| crystal | symmetry | system | functional | remark | result | observed |
|---|---|---|---|---|---|---|
| Ba2ZnMoN4 | Pmmn | - | r²SCAN | - | quadrupole coupling size (Zn) 4.88 MHz; highest NQR line (Zn) 1.46 MHz; field gradient Vzz (Mo) -8.98 ×10²¹ V/m²; field gradient's asymmetry (Mo) 0.43; quadrupole coupling size (Mo) 4.78 MHz; highest NQR line (Mo) 1.39 MHz | - |
| rhombohedral lithium hydroxide | R3m | - | SevenNet-l3i5 (machine-learned potential) | - | volume 8.2 Å³/atom | LiOH (P4/nmm): volume 9.08 Å³/atom (diffraction) |
| Heusler SnCuNi2 | - | - | r²SCAN | has imaginary modes | most imaginary phonon frequency -23 cm-1; highest phonon frequency 244 cm-1 | - |
| hexagonal Pb3NiTb5 | P63/mcm | - | r²SCAN | - | bulk modulus 62 GPa | - |
| cubic PtSnGe | F-43m | - | SOGGA | - | bulk modulus 123 GPa | - |
| RbGd(SeO4)2 | C2/m | 155Gd Mössbauer spectrum | r²SCAN | - | isomer shift against a source in SmPd3 (Gd) 0.55 mm/s; quadrupole coupling (Gd) -2.90 mm/s; field gradient Vzz (Gd) -6.59 ×10²¹ V/m²; field gradient's asymmetry (Gd) 0.31 | - |
| cubic Co5CuSe8 | F-43m | - | r²SCAN | - | bulk modulus 96 GPa | - |
| tetragonal ordered Ta0.5Nb0.5Mo | P4/mmm | - | rMS-RPBEl | - | density of states within about 0.2 eV of the Fermi level 0.621 states/eV per atom; mean Fermi velocity 6.978 10⁵ m/s | - |